Simulation summary

Within HSE06, triclinic Sr<sub>2</sub>Cr<sub>2</sub>O<sub>7</sub> (P-1) is found to have a computed lowest direct bandgap of 2.30 eV.
Within HSE06, ZnBe3Te4 (P-43m) is found to have a computed lowest direct bandgap of 2.71 eV, a computed E<sub>g</sub>^SOC of 2.40 eV and a computed min. direct gap (incl. SOC) of 2.40 eV.
Within HSE06, Tm2S3 (P21/m) (remark: 4f levels left out) is found to have a computed lowest direct bandgap of 1.98 eV.
Within HSE06, tetragonal ordered LiTa<sub>0.5</sub>Nb<sub>0.5</sub>RuSi (P-4m2) is found to have a computed lowest direct bandgap of 2.10 eV, a computed E<sub>g</sub>^SOC of 0.87 eV and a computed min. direct gap (incl. SOC) of 1.96 eV.
Within HSE06, Cs2GeO2S (C2/m) is found to have a computed lowest direct bandgap of 4.37 eV and a computed E<sub>g</sub>^SOC of 4.37 eV.
monoclinic Rb<sub>2</sub>NpSnTe<sub>4</sub> (P2/m) was studied in HSE06, where its computed lowest direct bandgap equals 0.56 eV.
Within r²SCANh, trigonal Fr<sub>3</sub>(TeO<sub>3</sub>)I (P3) is found to have a computed lowest direct bandgap of 4.88 eV, a computed E<sub>g</sub>^SOC of 4.56 eV, a crystal density of 5.09 g/cm3 and a ΔE vs. competing phases of 44 meV atom⁻¹.
cubic Ca<sub>2</sub>SiS<sub>4</sub> (Fd-3m) was studied in HSE06, where its computed lowest direct bandgap equals 1.74 eV.
monoclinic Ca<sub>3</sub>Fe<sub>2</sub>W<sub>2</sub>O<sub>12</sub> (Pm) was studied in HSE06, where its computed lowest direct bandgap equals 3.42 eV and its computed E<sub>g</sub>^SOC equals 3.35 eV.
Within HSE06, orthorhombic Ag<sub>2</sub>CdSiS<sub>4</sub> (Pmn2<sub>1</sub>) is found to have a computed lowest direct bandgap of 2.20 eV and a computed E<sub>g</sub>^SOC of 2.20 eV. When it is measured, the band gap is 2.56 eV (powder, diffuse reflectance).
tetragonal HfMoO<sub>4</sub> (I4<sub>1</sub>/amd) was studied in HSE06, where its computed lowest direct bandgap equals 3.66 eV.
Within HSE06, tetragonal LiCmOSe (P4/nmm) is found to have a computed lowest direct bandgap of 3.38 eV and a computed E<sub>g</sub>^SOC of 3.20 eV.
Within HSE06, triclinic C<sub>12</sub>H<sub>8</sub>FN<sub>2</sub>O<sub>2</sub>V (P-1) is found to have a computed lowest direct bandgap of 3.56 eV and a computed E<sub>g</sub>^SOC of 3.46 eV.
orthorhombic CaYNiS<sub>3</sub> (Cmcm) was studied in HSE06, where its computed lowest direct bandgap equals 1.93 eV.
trigonal YbMn<sub>2</sub>Sb<sub>2</sub> (P-3m1) was studied in HSE06, where its computed lowest direct bandgap equals 1.65 eV.
triclinic NiFe<sub>2</sub>V<sub>3</sub>(PO<sub>4</sub>)<sub>6</sub> (P1) was studied in HSE06, where its computed lowest direct bandgap equals 1.35 eV.